Computed values

crystal; symmetry; system; measured; functional; calculated E_gap [eV]
TiP-type ZrAs; P6_3/mmc, No. 194; +1.2% (0001) biaxial strain; unstrained ZrAs (P63/mmc): band gap 0 eV (metallic, no gap); GGA-PBE; 0.00
Ca3AlN3; P2_1/c, No. 14; -; -; DD-r2SCANH; 4.28
GeReO4; P2/c; -; -; r²SCAN; 1.11
Na2BeSi5O12; C2, No. 5; -; -; HSE; 7.24